DFT-r2SCAN run on hcp Ca (P63/mmc) finished: calculated energy gap = 0.00 eV [experimental value: Ca (Fm-3m): band gap = 0 eV (a metal, no gap)]
r2SCANh run on scheelite-type ScVO4 (I41/a) finished: calculated energy gap = 3.72 eV [experimental value: ScVO4 (I41/amd): optical gap = 3.49 eV (77 K, lowest band of the luminescence excitation spectrum)]
DFT (LDA) run on monoclinic SrAgIn (C2/m, no. 12) finished: calculated energy gap = 0.00 eV
DFT-HSE06 run on orthorhombic CoNiAgIr (Pmm2, no. 25), +1% uniaxial strain along [010] finished: calculated energy gap = 0.00 eV
optB86b-vdW run on RbIrSi (P4/nmm) finished: calculated energy gap = 0.00 eV
DFT-HSE06 run on ZnTe (F-43m) finished: calculated energy gap = 2.32 eV [experimental value: band gap = 2.2 eV (sphalerite)]
DFT-r2SCAN run on hexagonal SrHfCu4Al2 (P-6m2, no. 187) finished: calculated energy gap = 0.00 eV
r2SCAN+rVV10 run on trigonal Ir8W7Se36 (P3, no. 143), no spin finished: calculated energy gap = 0.37 eV
rSCAN run on VRuNiPt (Pmmm) finished: calculated energy gap = 0.00 eV
GW (G0W0 from r2SCAN) run on orthorhombic BaMgTe2O7 (Ama2, no. 40) finished: calculated energy gap = 4.54 eV
DFT-HSE06 run on hexagonal SrAl2Bi2 (P63/mmc, no. 194) finished: calculated energy gap = 0.00 eV
revPBE run on kesterite-type Cu2ZnGeS4 finished: calculated energy gap = 0.44 eV [experimental value: band gap = 2.11 eV (10 K, optical transmission)]
DFT-HSE06 run on KTaO3 (Pm-3m), +1% uniaxial strain along [111] finished: calculated energy gap = 3.48 eV [experimental value: unstrained KTaO3 (perovskite, Pm-3m): band gap = 3.5 eV]
r2SCAN0 run on Cu2GeSe3 (Cc), +3.6% shear strain between [100] and [010] finished: calculated energy gap = 1.20 eV [experimental value: unstrained Cu2GeSe3 (Cc): band gap = 0.81 eV (300 K, optical absorption edge)]
DFT-PBEsol run on tetragonal VNb2Mn3 (P4/mmm, no. 123) finished: calculated energy gap = 0.00 eV
BLYP run on orthorhombic LiGeNO (Pmmn, no. 59) finished: calculated energy gap = 1.02 eV
DFT-r2SCAN run on 6H-perovskite Ba3TiIr2O9 finished: calculated energy gap = 0.00 eV
vdW-DF3-opt2 run on monoclinic SrCa4O5 (C2/m, no. 12), -0.8% biaxial strain in the (001) plane finished: calculated energy gap = 3.47 eV
HSE06+D3 run on triclinic C6H10ClNPbS2 (P-1, no. 2) finished: calculated energy gap = 4.17 eV
DFT-PBEsol run on L21 TaNi2Al finished: calculated energy gap = 0.00 eV [experimental value: band gap = 0 eV (Heusler, a metal, no gap)]
DFT-HSE06 run on orthorhombic AuCu2In (Pmmm, no. 47), on the lattice of AuAg2In finished: calculated energy gap = 0.00 eV
DFT-HSE06 run on rhombohedral Na3Sc3CrO8 (R-3m, no. 166) finished: calculated energy gap = 2.70 eV
HISS run on trigonal In5AlN6 (P3m1, no. 156) finished: calculated energy gap = 1.85 eV
G0W0 from r2SCAN run on cubic BSb, on the r2SCAN structure finished: calculated energy gap = 1.32 eV
r2SCAN+rVV10 run on monoclinic RbLiNpBr5 (C2/c, no. 15) finished: calculated energy gap = 1.90 eV
DFT-HSE06 run on orthorhombic CsLaBeSe3 (Cmcm, no. 63) finished: calculated energy gap = 3.08 eV
DFT-HSE06 run on orthorhombic BaGe2 (Pnma, no. 62) finished: calculated energy gap = 0.93 eV [experimental value: band gap = 1.0 eV (orthorhombic)]
DFT-HSE06 run on HfZrNi4Si4 (Cmmm), 1 + 1 superlattice finished: calculated energy gap = 0.00 eV
r2SCAN+SOC run on CuHg2GaSe3S (Cm) finished: calculated energy gap = 0.00 eV
r2SCAN+D4 run on orthorhombic CaMg2Se3 (Immm, no. 71) finished: calculated energy gap = 2.94 eV
DFT-HSE06 run on orthorhombic SrPtAgGe2 (F222, no. 22) finished: calculated energy gap = 0.00 eV
DFT-HSE06 run on CeGd2TaO7 (Cmcm) finished: calculated energy gap = 3.14 eV